The first ionisation energy of Cf is 606 kJ/mol.

Es's first ionisation energy is 614 kJ/mol.

The first ionisation energy of No is 639 kJ/mol.

For Lr, the first ionisation energy is 479 kJ/mol.